DFT results

r2SCAN, quasi-harmonic to first order, at constant pressure, with the electrons' part, if any run on Lu₂H₂TeSe in P3m1 finished: r2SCAN-calculated heat capacity Cp at 300 K = 109.8 J/(mol K)
a learned potential, harmonic, on a structure that the potential relaxed and DFT didn't run on BaSnCl₄ in Amm2 finished: upper edge divided by lower edge of the lowest-frequency gap in the phonon spectrum computed with a machine-learning force field (1 without a gap) = 1, vibrational zero-point energy calculated with a machine learning force field = 22.8 meV atom⁻¹, S_vib (298 K, MLIP) = 249.6 J/(mol K)
a learned potential, quasi-harmonic to first order, at constant pressure, on a structure that the potential relaxed and DFT didn't run on Zr2SnB2 in P-6m2 finished: molar heat capacity Cp at 300 K using a machine-learning force field = 98.5 J/(mol K)
a learned potential, quasi-harmonic to first order, at constant pressure, on a structure that the potential relaxed and DFT didn't run on Fe₂O₃ in C2 finished: molar heat capacity Cp at 300 K using a machine-learning force field = 95.5 J/(mol K); vs experiment: Fe2O3 (R-3c): heat capacity 104.6 J/(mol K) (298 K)
PET-MAD, anharmonic (SCPH), at 300 K, on a structure that the potential relaxed and DFT didn't run on Cu₃SbS₄ in I-42m, temperature: 300 finished: MLIP-based SCPH volume V at T = 300 K = 19.56 Å³/atom, vibrational entropy at 300 K from SCPH with a machine-learning potential = 262.4 J/(mol K); vs experiment: volume 19.55 Å³/atom (diffraction), standard entropy 298 J/(mol K) (298 K, EMF)
DFT-PBEsol run on B2 NiAl in Pm-3m finished: mean coefficient of linear thermal expansion at T = 300 K = 11.77 ×10⁻⁶ K⁻¹, thermodynamic Grüneisen parameter γth at 300 K = 1.926, CP(T = 300 K) = 45.90 J/(mol K), S_298.15 = 51.46 J/(mol K); vs experiment: linear thermal expansion coefficient 14.8 10⁻⁶/K (mean up to 800 C), heat capacity 45.9 J/(mol K) (300 K), standard entropy 54.1 J/(mol K) (cubic, 298 K)
PBEsol, harmonic run on Na₂S in P-62m finished: top-to-bottom frequency ratio of the lowest-lying gap in the PBEsol phonon spectrum (1 when there is no gap) = 1, phonon zero-point energy (ZPE) with the PBEsol functional = 30.2 meV atom⁻¹, phonon entropy at 298 K calculated with the PBEsol functional = 100.8 J/(mol K); vs experiment: Na2S (Fm-3m): standard entropy 23.4 cal/(mol K) (298 K)
PBEsol, harmonic run on Gd₂NiCoO₆ in R-3 finished: top-to-bottom frequency ratio of the lowest-lying gap in the PBEsol phonon spectrum (1 when there is no gap) = 1.15, phonon zero-point energy (ZPE) with the PBEsol functional = 57.3 meV atom⁻¹, phonon entropy at 298 K calculated with the PBEsol functional = 233 J/(mol K)
PET-OMAD-S (machine-learned potential) run on L12 Ni₃Ge finished: lowest ω_opt(Γ) (< 0 if imaginary) = 173.0 1/cm, mean coefficient of linear thermal expansion at T = 300 K = 12.05 ×10⁻⁶ K⁻¹, thermodynamic Grüneisen parameter γth at 300 K = 2.143, CP(T = 300 K) = 94.60 J/(mol K), S_298.15 = 115.68 J/(mol K)
PBEsol, harmonic run on AgCuSe in P2₁2₁2₁ finished: phonon zero-point energy (ZPE) with the PBEsol functional = 22.4 meV atom⁻¹, phonon entropy at 298 K calculated with the PBEsol functional = 129.3 J/(mol K)
PET-OMAD-S (machine-learned potential) run on VW in Pm-3m finished: mean coefficient of linear thermal expansion at T = 300 K = 6.263 ×10⁻⁶ K⁻¹, thermodynamic Grüneisen parameter γth at 300 K = 1.644, CP(T = 300 K) = 46.38 J/(mol K), S_298.15 = 58.98 J/(mol K)
DFT-PBEsol run on rock-salt ZrN finished: mean coefficient of linear thermal expansion at T = 300 K = 6.216 ×10⁻⁶ K⁻¹, thermodynamic Grüneisen parameter γth at 300 K = 1.803, CP(T = 300 K) = 40.12 J/(mol K), S_298.15 = 37.96 J/(mol K); vs experiment: linear thermal expansion coefficient 7.3 10⁻⁶/K (fcc), heat capacity 40.4 J/(mol K) (298 K), standard entropy 9.23 cal/(mol K) (298 K)
PBEsol, harmonic, at constant volume run on Rh₂BeH₂ in I4/mmm, element: H finished: harmonic Cv(298 K) from PBEsol = 91.0 J/(mol K)
PBEsol, quasi-harmonic to first order, at constant pressure, with the electrons' part, if any run on Y3Sc2Al5B20 in Cmmm finished: isobaric heat capacity Cp at 300 K (PBEsol) = 486 J/(mol K)
harmonic phonons (r2SCAN+U, with PBEsol+U's Born charges) run on Li₂VO₃ in C2/m finished: ratio of upper to lower edge of the lowest phonon band gap (r2SCAN+U, 1 if no gap) = 1, phonon zero-point energy EZP from r2SCAN with a Hubbard U correction = 73.1 meV atom⁻¹, r2SCAN+U vibrational entropy S_vib at 298 K = 89.4 J/(mol K), harmonic isochoric heat capacity at 298 K from r2SCAN with a Hubbard U correction = 110.4 J/(mol K)
PET-OMAD, quasi-harmonic to first order, at constant pressure (on a structure that the potential relaxed and DFT didn't) run on NaCuIn₂S₄ in I-4 finished: molar heat capacity Cp at 300 K using a machine-learning force field = 184.8 J/(mol K)